Pb4(CO3)Cl6·H2O (#11) | r²SCAN+rVV10 | ΔEf -1.42 eV/atom
cubic diamond (carbon), uniaxially strained by +2.4% along [111] | r2SCAN | atomic volume 5.8 Å³ per atom [observed: unstrained C (Fd-3m): volume 5.67 Å³/atom (313 K, diffraction)]
Be4FeRu3Si4 (Imm2) | SevenNet-0 (machine-learned potential) | aggregate shear-wave velocity VS 3.038 km s⁻¹ | Debye temperature from elastic wave velocities 455.4 K
amorphous Hf87Lu13 oxynitride with 31% N | r²SCAN+rVV10 (remark: a learned potential made the glass) | minimum thermal conductivity at 300 K (Cahill-Pohl model) 0.88 W/mK | Cahill-Pohl lower limit to the thermal conductivity at high T 0.98 W/mK | longitudinal elastic wave speed 4.72 km s⁻¹ | shear wave velocity 2.46 km s⁻¹
SrLu2H4O2 (#164) | HSE06 | calculated minimum vertical gap between the valence and conduction bands 3.85 eV
ZnInMoO4 (#74), at a temperature of 300 K | r²SCAN+U | median phonon mean free path for heat conduction 180 nm | median phonon group velocity (heat-carrying modes) 2.9 km s⁻¹ | median phonon lifetime (heat-carrying modes) 52 ps
SrMgLa2 (#25) | PET-OMat-S (machine-learned potential) | ΔEf 0.05 eV/atom
SrZn2SiAs (I4mm) | PET-OMAD-S (machine-learned potential) | Hill shear modulus 21.80 GPa | Young's modulus (Voigt–Reuss–Hill average) 58.39 GPa | elastic stiffness constant C11 116.4 GPa | elastic stiffness constant C12 25.94 GPa | elastic stiffness constant C13 41.82 GPa | elastic stiffness constant C33 94.00 GPa